Within r2SCAN meta-GGA, RbMg3Co2In6 (space group P6/mmm) is found to have a max. atomic moment of 1.10 μ_B, a net magnetization of 0.00 T, an absolute spin polarisation at the Fermi level of 0.0 % and a FM stabilisation energy against the most favourable competing order of -10 meV per magnetic atom.
Within r2SCAN+rVV10, LiTl2AlF6 (space group Fm-3m) is found to have a calculated density of 7.01 g cm⁻³, an energy relative to the most stable decomposition products of 19 meV/atom and an E_coh per atom of 4.54 eV per atom.
ordered In0.5Al0.5P (space group P-4m2) (+0.8% strain applied along the [110] axis) was studied in DFT (PBEsol), where its average lateral strain equals -0.280 %.
Within DFT (PBE), MgAgAs-type YAuPb is found to have a spin polarization of the current (negative for minority spin) of 0.0 %.
TiWC (space group P3m1) was studied in DFT (PBEsol), where its elastic stiffness c13 equals 134.0 GPa, its elastic stiffness c33 equals 485.2 GPa, its elastic stiffness c44 equals 102.9 GPa, its directionally averaged bare plasma frequency equals 1.719 eV, its basal-plane Drude plasma energy ħω_p equals 1.604 eV and its free-carrier plasma energy in the c direction equals 1.927 eV.
Within r2SCAN+U, Gd3CrO6 (space group R-3) is found to have a calculated density of 7.35 g cm⁻³ and an energy relative to the most stable decomposition products of 43 meV/atom.
diamond-cubic germanium (space group Fd-3m) (under an applied pressure of 6 GPa) was studied in DFT (PBEsol), where its V/N equals 21.2 A^3/atom. Measurements on Ge (Fd-3m) at ambient pressure find a volume of 22.64 Å³/atom (298 K, diffraction).
Within r2SCAN meta-GGA, LaWO4Br (space group P-1) is found to have an E_form of -2.77 eV per atom.
Within linear response in PBEsol, La3Ge (space group Pm-3m) is found to have an electron-phonon coupling strength of 1.50.
K2FeAuBr6 (space group P-1) was studied in r2SCAN+rVV10, where its magnetic moment per atom equals 0.00 Bohr magnetons per atom.
Within r2SCAN meta-GGA, KAcO2 (space group I4_1/amd) is found to have a calculated density of 6.29 g cm⁻³, an energy relative to the most stable decomposition products of 31 meV/atom and an E_coh per atom of 5.26 eV per atom.
Within r2SCAN+rVV10, PbGeBr2Cl2 (space group Pm) is found to have a static relative permittivity of 16.2.
Within r2SCAN with independent particles and HSE06's gap, at long wavelengths, chalcopyrite cadmium tin phosphide (gap: HSE06, wavelength: 589, thickness: 500) is found to have an independent-particle refractive index in the long-wavelength limit of 3.16 and a long-wavelength birefringence in the independent-particle approximation of 0.020. Experiment gives CdSnP2 (I-42d) a refractive index of 3.1 (chalcopyrite, at 1600 nm).
Ge2SbS2I3 (space group Cmcm) was studied in rev-vdW-DF2, where its lattice parameter a equals 4.137 Å, its length of lattice vector b equals 13.75 Å, its unit-cell edge length c equals 15.75 Å, its calculated density equals 5.279 g cm⁻³, its mean nearest-neighbor separation equals 2.754 Å and its shortest I–neighbor distance in the first coordination shell equals 3.015 Å.
Cs2Sn2O3 (space group Pm-3m) was studied in r2SCAN+rVV10, where its largest principal effective mass of holes equals 0.65 m_0, its splitting between the top two valence bands at the VBM equals 0.61 eV, its minimum interband spacing to the next-higher band over near-edge electron states equals 0.00 eV, its minimum splitting between the top two valence bands near the VBM equals 0.52 eV, its energy of the lowest opposite-spin conduction state above the conduction band minimum equals 0.00 eV and its splitting between the spin-up and spin-down valence band maxima equals 0.00 eV.
Pb5Zn2F14 (space group Cmce) was studied in r2SCAN meta-GGA, where its E_form equals -2.56 eV per atom.
Ba6N3HI2 (space group P-3m1) was studied in r2SCAN+rVV10, where its E_form equals -1.11 eV per atom.
Within PBEsol, harmonic, NaBeAs (space group P6_3/mmc) (element: Na) is found to have a one-dimensional root mean square displacement of sodium atoms at 298 K (PBEsol) of 0.135 Å.
WAlN2 (space group P3m1) was studied in DFT (PBEsol), where its E_form equals -0.70 eV per atom.
Within r2SCAN+rVV10, Ba2CoRhN2 (space group P-3m1) is found to have an E_form of -0.54 eV per atom.
Within DFT (PBEsol), Sc2H3 (space group Pn-3m) is found to have a lowest principal resistivity ρ_min at 300 K (phonon scattering only) of 37.37 μΩ-cm, a ratio of the resistivity along the least conductive direction to that along the most conductive of 1.00, a ρph(77 K) from Ziman's resistivity formula of 4.66 μΩ-cm, a phonon-limited TCR at 300 K of 0.41 % per K, a Drude transport lifetime τtr at T = 300 K of 12.3 fs and a DFT-PBEsol intraband plasma frequency of 3.26 eV.
Within DFT (PBEsol), wurtzite cadmium selenide (space group P6_3mc) (under an applied pressure of 1 GPa) is found to have an electron effective mass of 0.06 m_0. Measurements on CdSe (P63mc) at ambient pressure find an electron mass of 0.13 m_e (mean value).
Within r2SCAN meta-GGA, LiMg2In2 (space group Immm) is found to have a hyperbolic window width ΔE of 0.00 eV, a CIELAB chroma of 2, a CIELAB lightness of 90, an a* (+ red, − green) of -2, a colour coordinate b* of -2 and a minimum plasma frequency over polarization directions of 6.80 eV.
Within r2SCAN meta-GGA, VRuP (space group Pnma) is found to have a √⟨v_F²⟩ of 1.82 10⁵ m/s.
Within DFT (PBEsol), Ta3W2 (space group I4/mmm) is found to have a V/N of 16.7 A^3/atom.
Within DFT (PBEsol), fluorite-type CoSi2 (space group Fm-3m) (+2% uniaxial strain along [110]) is found to have a D(E) averaged from about 0.2 eV below to about 0.2 eV above EF of 0.345 states/eV per atom, a Fermi velocity averaged over the Fermi surface of 7.381 10⁵ m/s, a directionally averaged bare plasma frequency of 6.412 eV, a ρ0λ averaged over transport directions of 9.281 10⁻¹⁶ Ω m², an E_strain of 3.609 meV/atom and a σ (uniaxial, tension positive) of 4.640 GPa. Experimentally, unstrained CoSi2 (Fm-3m) has a plasma energy of 5.8 eV (optical).
delafossite-type copper tantalum nitride was studied in DFT (PBE), where its V/N equals 12.6 A^3/atom. Experiment gives it a volume of 12.38 Å³/atom (293 K, diffraction).
VMoO5 (space group P4/n) was studied in r2SCAN+U+rVV10, where its max. atomic moment equals 0.69 μ_B and its FM stabilisation energy against the most favourable competing order equals -3 meV per magnetic atom. When it is measured, the ordered moment is 0.41 μB (for V, 2 K, neutron powder diffraction).
sodium orthotitanate (Na4TiO4) (space group P-1) was studied in DFT (PBE), where its calculated density equals 2.59 g cm⁻³, its energy relative to the most stable decomposition products equals -60 meV/atom and its E_coh per atom equals 4.58 eV per atom.
ZrMoCN (space group P3m1) was studied in DFT (PBE), where its minimum optical phonon frequency ω_min at the Γ point (imaginary modes negative) equals 134.5 cm-1.
Within DFT (PBEsol), Hf2Ge (space group I4/mcm) ((001)-plane biaxial strain: +1.5%, cell clamped out of plane) is found to have a bulk resistivity at room temperature of 26.5 μΩ-cm. Measurements on unstrained Hf2Ge (I4/mcm) find a resistivity of 40 μΩ cm (polycrystal, 293 K, four-probe).
YAuO2 (space group P6_3/mmc) was studied in HSE06 hybrid DFT, where its calculated band gap equals 3.65 eV.